DFT results

At the r²SCAN+U level, Na2Ni3(PO4)2(OH)2 (C2/m, no. 12) shows an electron mass (along b) of 27 m_e.

At the r²SCAN+rVV10 level, a cesium europium bromide(010) slab (Pnma, no. 62) (terminated by a half layer of CsBr over Br) shows a theoretical gap at face of 1.00 eV.

At the r2SCAN level, Mg5Ga2Bi (I4/mcm, no. 140) shows a bulk modulus of 31 GPa.

At the r2SCAN level, LiEuGe2 (Pnma, no. 62) shows a volume of 22 Å³ per atom. Experimentally, it has a volume of 22.07 Å³/atom (200 K, diffraction).

At the r2SCAN level, Ti3Ru2O11 (C2/c) shows a volume of 10 Å³ per atom.

At the r²SCAN with HSE06 band edges level, an oxygen vacancy in Al3O3N (R-3m, no. 166) shows a unpaired electrons (charge +2) of 0.00, a unpaired electrons (charge +1) of 1, a unpaired electrons (charge 0) of 0.00 and a unpaired electrons (charge -1) of 1.

According to r²SCAN+SOC, a neutral scandium vacancy in ScHfN (P3m1, no. 156) (27-atom supercell, referenced to the pure elements) has a formation energy of 3.4 eV.

According to r2SCAN, ScWB4 (Immm, no. 71) has a theoretical band gap with spin-orbit coupling of 0.00 eV.